Simulation summary

Q: What does r2SCAN+rVV10 give for ScSe₂S (Cmcm, #63)?
A: The shear modulus is 32.5 GPa, the elastic modulus (E) is 83.0 GPa, the Poisson's ratio ν is 0.28, the mass per unit volume is 4.86 g/cm³, the incompressibility K is 53.3 GPa and the universal anisotropic index is 3.2.

Task: estimate the r2SCAN result for BaCaGaGeN (P21/m).
Answer: shear modulus 32.6 GPa, elastic modulus (E) 78.8 GPa, Poisson's ratio ν 0.21, mass per unit volume 4.77 g/cm³, incompressibility K 42.9 GPa and universal anisotropic index 0.57

Task: estimate the r2SCAN result for Y2Pt4Al3Si (P-4m2).
Answer: mean atomic volume 18 A^3/atom

Task: estimate the r2SCAN result for Ti₂WSn (P4/mmm, #123).
Answer: bare conduction-electron plasma energy E_p 3.44 eV, smallest principal value of unscreened ħω_p 3.32 eV, ħω of the lowest plasmon 18.53 eV, absorptance averaged over the solar spectrum in the opaque limit 45 %, light transmittance τ_v of a 10 nm layer 19 % and width of the photon-energy range with hyperbolic dispersion 0.00 eV

Q: What does PBEsol+DMFT at 600 K with a fixed double counting give for ZrTiCr2Ge2 (Pmn21)?
A: The proportion of states on the magnetic ions at the poorer edge of the DMFT band gap, defined as 0 if the gap is absent or set by a broad band is 0.00 %.

Task: estimate the r2SCAN+rVV10 result for zinc-blende mercuric selenide (F4̄3m, #216).
Answer: mass per unit volume 8.00 g/cm³, E_coh per atom 1.95 eV atom⁻¹ and electronic DOS g(E_F) 0.007 per eV per atom
As measured, it has a density of 8.21 g/cm³ (cubic, 298 K) and a cohesive energy of 344 kJ/mol (heats of formation).

Q: What does r2SCAN give for Sc₄CoAs (Pnma, #62)?
A: The magnetic moment per atom is 0.2 μB/atom.

Q: What does DD-PBE0 give for C₁₀H₆O₆ (C2/c, #15) (at a pressure of 4.5 GPa)?
A: The computed min. direct gap is 3.906 eV.

Q: What does r2SCAN give for Sr₂NiPt₃Ge₄ (P4̄m2, #115)?
A: The 3d-projected electron count per Ni site in the occupied bands is 8.9, the occupied Ni 3d band center relative to the Fermi level is -1.71 eV, the 5d-projected electron count per Pt site in the occupied bands is 9.0, the occupied Pt 5d band center relative to the Fermi level is -3.85 eV, the 4s-projected electron count per Ge site in the occupied bands is 1.5 and the occupied Ge 4s band center relative to the Fermi level is -8.97 eV.

Task: estimate the HSE06 result for YCoH6 (R-3m).
Answer: mean atomic volume 7 A^3/atom

Q: What does PBEsol give for Mg₂TeSe (P4/mmm, #123) (superlattice with a 1 + 1 repeat)?
A: The mean atomic volume is 23 A^3/atom.

Task: estimate the r2SCAN result for ABW-type CsAlSiO₄.
Answer: root mean square displacement (RMSD) of Cs along the crystallographic a axis at 298 K 0.132 Å, square root of the b-axis mean-square displacement of Cs at 298 K 0.136 Å, rms displacement of Cs along c at 298 K 0.138 Å, root mean square displacement (RMSD) of Al along the crystallographic a axis at 298 K 0.084 Å, square root of the b-axis mean-square displacement of Al at 298 K 0.082 Å and rms displacement of Al along c at 298 K 0.077 Å

Q: What does HSE06 give for CaMg(AsO4)F (C2/c)?
A: The mean atomic volume is 12 A^3/atom.
Experimentally, CaMg(AsO4)F (C2/c) has a volume of 12.11 Å³/atom (diffraction).

Task: estimate the r2SCAN+U result for CrP₂O₇ (P1̄, #2).
Answer: mass per unit volume 2.83 g/cm³ and ΔE vs. competing phases 28 meV atom⁻¹

Task: estimate the r2SCAN + SOC result for MgZnSn₂As₄ (I4̄, #82) (remark: The undoped crystal's own electrons and holes change the coefficient by 10 μV/K or more up to 10¹⁹ per cm³ at 900 K, and the second set's often at heavier doping and lower temperature too. Those values hang on the gap, and on giving electrons and holes the same relaxation time. r2SCAN usually makes a gap too narrow. HSE06 gives these bands a gap of 0.93 eV).
Answer: σ/τ (undoped, 300 K) 1.6e-05 ×10¹⁸ per Ω m s, σ/τ (undoped, 600 K) 0.012 ×10¹⁸ per Ω m s and σ/τ (undoped, 900 K) 0.14 ×10¹⁸ per Ω m s

Task: estimate the LDA result for Mn8Cr (I4/mmm).
Answer: density of states within about 0.2 eV of the Fermi energy 1.890 states/eV per atom, spin polarization near E_F 15.41 % and largest local magnetic moment (spin contribution) 0.481 μ_B

Task: estimate the r2SCAN result for YPt2Al (P63/mmc).
Answer: electronic density of states at the Fermi level N(E_F) 0.49 per eV per atom

Task: estimate the r2SCAN result for Ba₂Ir₄Sn₃Sb (P4̄m2, #115).
Answer: electronic density of states at the Fermi level N(E_F) 0.54 per eV per atom

Task: estimate the DD-RSH-CAM+SOC result for KTlCu4Nb2S8 (Pm) (-2% biaxial strain in the (100) plane).
Answer: computed band gap E_g 2.9 eV

Q: What does PBEsol give for LiZrRuBi (F4̄3m, #216)?
A: The elastic constant C44 is 70.72 GPa, the Voigt-Reuss-Hill Poisson ratio ν_VRH is 0.309, the polycrystalline longitudinal elastic wave velocity v_l is 4.594 km s⁻¹, the transverse acoustic velocity v_T in polycrystalline form is 2.417 km s⁻¹ and the Debye characteristic temperature from elastic data is 312.0 K.

Task: estimate the HSE06 result for Mn₂C (I4/mcm, #140) (with the lattice vectors of Mn₂B) (remark: doubtful).
Answer: min. optical phonon freq. at Γ (imag. as negative) -358.4 1/cm

Q: What does r2SCAN give for Y₃SeS₂ (Immm, #71)?
A: The elastic tensor component C44 is 25.4 GPa, the elastic tensor component C55 is 99.0 GPa and the elastic tensor component C66 is 24.4 GPa.

Q: What does r2SCAN give for the (310) surface of usovite (Ba₂CaMgAl₂F₁₄) (top layer 3 F, then 2 F, from the bulk band edges)?
A: The surface ionization energy is 9.2 eV.

Q: What does r2SCAN give for Rb₂NaReO₄ (I4̄, #82)?
A: The Re–O nearest-neighbor distance is 1.82 Å, the Na–O nearest-neighbor distance is 2.33 Å and the Rb–O nearest-neighbor distance is 2.82 Å.

Task: estimate the r2SCAN+rVV10 result for Zr₂CBi₂ (R3̄m, #166).
Answer: V_zz(Zr) 2.63 ×10²¹ V/m², Zr quadrupolar asymmetry parameter η_Q 0.00, magnitude of the Zr quadrupole coupling constant 11.2 MHz, highest-frequency Zr NQR line 3.35 MHz, V_zz(C) -0.02 ×10²¹ V/m² and V_zz(Bi) -88.9 ×10²¹ V/m²

Q: What does MS2 give for Fe3Ni5 (P4/mmm) (at 9 GPa)?
A: The computed band gap E_g is 0.0 eV.

Q: What does r2SCAN+rVV10 give for AgPb₄O₄Cl (P4/n, #85)?
A: The rms displacement of Cl along c at 298 K is 0.121 Å and the Cl RMS displacement ⊥ c at 298 K is 0.150 Å.

Task: estimate the r2SCAN + SOC result for tungstic oxide (P6₃/mcm, #193).
Answer: intrinsic carrier concentration n_i at T = 900 K 2.1e+16 cm⁻³

Task: estimate the r2SCAN result for scandium trialuminide (R3̄m, #166) (with the lattice vectors of YAl₃).
Answer: ρ(300 K) 28 uOhm cm

Q: What does HSE06 + SOC give for hole carriers in disilicon dinitride oxide (Cmc2₁, #36)?
A: The Seebeck coefficient at 600 K and a carrier concentration of 1e+18 cm⁻³ is 730 uV/K, the Seebeck coefficient at 600 K and a carrier concentration of 1e+19 cm⁻³ is 532 uV/K, the Seebeck coefficient at 600 K and a carrier concentration of 1e+20 cm⁻³ is 337 uV/K and the Seebeck coefficient at 600 K and a carrier concentration of 1e+21 cm⁻³ is 160 uV/K.

Task: estimate the r2SCAN result for the Ca₂Pd₃Cu (112̄3) surface (R3̄m, #166).
Answer: vacuum work function 3.4 eV

Task: estimate the r2SCAN+rVV10 result for La₆IrS₅ (C2/m, #12).
Answer: ε_2^inter(3 eV) 7.6 and ε_2^inter(5 eV) 5.5